orthorhombic AlYC in Cmcm | r²SCAN | energy relative to competing phases 5 meV atom⁻¹ | density of states at the Fermi level 0.12 per eV per atom
triclinic HgClO2Br in P1 | r²SCAN | ΔE_f -0.10 eV atom⁻¹
Y2AsPO8 in I-4m2 | PBEsol | incompressibility 141 GPa
CaMg3B4 in P-6m2 | PBEsol | computed band gap E_g 0.00 eV
monoclinic Ni3Tl2K2Cl10 in C2/m | r2SCAN+U | largest site-resolved magnetic moment 1.67 μB | μ_0M_s 0.00 T | FM stabilisation energy against the most favourable competing order -33 meV per magnetic atom
CoSn-type TlPt | r2SCAN+rVV10 | theoretical density 15.42 g/cm^3 | E_coh 4.39 eV atom⁻¹ | density of states at the Fermi level 0.262 per eV per atom
orthorhombic SnY in Pnma | r²SCAN | net magnetic moment μ 0.00 μB per atom
rhombohedral Mo3Nb2 in R-3m | PET-OMat-S (machine-learned potential) | Voigt–Reuss–Hill shear modulus 77.28 GPa | Young's modulus (Voigt–Reuss–Hill average) 207.6 GPa | stiffness matrix element C11 320.5 GPa | stiffness matrix element C12 164.4 GPa | stiffness matrix element C13 181.9 GPa | stiffness matrix element C33 289.1 GPa
1T-zirconium diselenide | HSE06 | computed smallest direct gap 1.80 eV [measured: smallest direct gap = 1.61 eV]
trigonal GaAuPAs in P3m1 | r²SCAN | mean density of states in a window of roughly ±0.2 eV centred on E_F 0.476 states/eV per atom | ⟨v_F⟩ 6.094 10⁵ m/s
GeBi2SeTe3, ultrathin sheet | PBEsol (remark: doubtful) | VBM depth below vacuum 4.60 eV
tetragonal ordered Sc0.5Al0.5N in P4/mmm, uniaxial [110] strain of -1.5%, laterally clamped | PBEsol | nearest-neighbor distance averaged over all atoms 2.113 Å | distance from scandium to the closest atom in its first coordination shell 2.113 Å | maximum first-shell bond length around scandium 2.155 Å
monoclinic Li4BH4Cl3 in Cc | PBEsol | theoretical density 1.48 g/cm^3
Mg4H2O5 in P-3m1, sheet, 2 layers | PET-OMAD-S+D3(BJ) (machine-learned potential) | cleavage energy E_cl 0.95 J m⁻²
hexagonal PtYAs in P6_3/mmc | r2SCAN+D4 | net magnetic moment μ 0.00 μB per atom
orthorhombic nickel monosilicide in Pmmn | r²SCAN | theoretical density 6.37 g/cm^3 | energy relative to competing phases 61 meV atom⁻¹ | E_coh 5.07 eV atom⁻¹ | density of states at the Fermi level 0.25 per eV per atom [measured: NiSi (Pnma): density = 5.93 g/cm³]
trigonal AlCuPt in P3m1 | EAM (force field) (remark: doubtful: it relaxed to a cell whose proportions differ from the given one's by over 8%; without LO-TO splitting) | highest optical phonon frequency at Γ 281 1/cm
trigonal Ge3Te2Se in P31m | r2SCAN+D4 | theoretical density 5.11 g/cm^3 | density of states at the Fermi level 0.045 per eV per atom
tetragonal NiMg2NF3 in P4/mmm | r2SCAN+rVV10 | theoretical density 4.07 g/cm^3 | energy relative to competing phases 288 meV atom⁻¹ | E_coh 4.61 eV atom⁻¹
Th4BC3 in Pm-3m | r²SCAN | volume 19.6 Å3/atom
tetragonal TiSiC2 in P-4m2, +2% biaxial strain in (110), no Poisson relaxation | BLYP | computed band gap E_g 0.43 eV
NbRuNiSi2 in I-4m2, on the lattice of ZrRuNiSi2 | WC | mean density of states in a window of roughly ±0.2 eV centred on E_F 0.569 states/eV per atom
hexagonal TiK2H6 in P-62m | HSE06 | computed band gap E_g 4.09 eV
hexagonal SnRbAs in P6_3mc | r2SCAN+rVV10 | theoretical density 4.69 g/cm^3 | energy relative to competing phases -26 meV atom⁻¹ | E_coh 2.94 eV atom⁻¹